At the an estimate of the light of Eu²⁺ (r²SCAN+U ΔSCF, scaled to measurement, and a learned potential's force constants for a structure that it relaxed and DFT didn't) level, beta-potassium silanide shows a Eu²⁺ 5d-4f PL energy (est.) of 2.22 eV.